Computed values

crystal, space group, system, observed, method, volume [Å³ per atom]
V₈Li₇B₁₈F₂, #164, -, -, DFT (r2SCAN), 9.4
In₂Se₃ (diindium triselenide), #12, -, In2Se3 (R-3m): volume = 27.85 Å³/atom (diffraction), r2SCAN+rVV10, 26.1
Al₃CoTi₂, #166, -, -, DFT (r2SCAN), 14.6
BaPrTcN4, P21/m, -, -, DFT (r2SCAN), 18.2
Ca2In, Cmcm, at 3 GPa, Ca2In (Pnma) at ambient pressure: volume = 32.53 Å³/atom (diffraction), PET-OMat-S (machine-learned potential), 29.3
Mn3Pt12Zn, P4/mmm, -, -, DFT (r2SCAN), 14.9
TaUC₂, #62, -, -, DFT (r2SCAN), 13.3
Ge5Si5C4, R3m, at 2 GPa, -, MACE-MPA-0 (machine-learned potential), 15.1
Sn₂PdBa, #63, -, -, DFT (r2SCAN), 28.1
TiO₂ (titania), #60, -, TiO2 (P42/mnm): volume = 10.38 Å³/atom (diffraction), DFT (r2SCAN), 10.3
Sr7Mn4O15, P21/c, -, -, r2SCAN+U, 13.1
Sn₃Ru₂NiSc₃, #189, -, -, DFT (r2SCAN), 18.1
MgLi2SiTe4, I-42m, +1% uniaxial strain along [100], -, DFT-LDA, 28.7
Rb₂SiP₂, #72, -, -, DFT (PBEsol), 29.0
LaBi3V4O16, C222, -, -, DFT (r2SCAN), 14.5
Cs₅OCl₂F, #36, -, -, r2SCAN+rVV10, 34.5
Sn (tin), #221, -, Sn (I41/amd): volume = 27.05 Å³/atom (diffraction), DFT (PBEsol), 28.0
In₅PdLa, #123, -, -, DFT (PBEsol), 23.9
PuSb₄O₁₂, #204, -, -, r2SCAN+U, 12.9
C₃₉H₃₂CuIOP₂, #1, -, -, r2SCAN+rVV10, 10.3
Sn2PbSi, I-42d, +2% uniaxial strain along [110], -, DFT (PBEsol), 32.2
Sn₆Si₃C, #119, at 1 GPa, -, SG4, 25.1
Sn₃In₂F₈, #15, -, -, r2SCAN+rVV10, 21.9
Sn₃SiGe₃C₃, #8, -, -, MACE-MPA-0 (machine-learned potential), 17.8
GaBr₃ (gallium(III) bromide), #14, -, volume = 32.76 Å³/atom (diffraction), revPBE+D3, 31.8
IrKCsF₆, #149, -, -, DFT (r2SCAN), 22.4
FeZr₃Hf₃Se₂, #189, 1 + 1 superlattice, -, r2SCAN+rVV10, 18.8
NiCuGe₃O₈, #8, -, -, revPBE0, 10.4
Ga₂AlPd₃Gd₃, #38, -, -, PET-OMat-S (machine-learned potential), 20.6
montroydite (mercury(II) oxide), #62, -, volume = 16.07 Å³/atom (diffraction), HSE06+D3, 17.2
BeZn2SeTe2, P3m1, -, -, PET-OMat-S (machine-learned potential), 25.3
BeRb₂Cs₂AsP, #160, -, -, DFT (r2SCAN), 39.9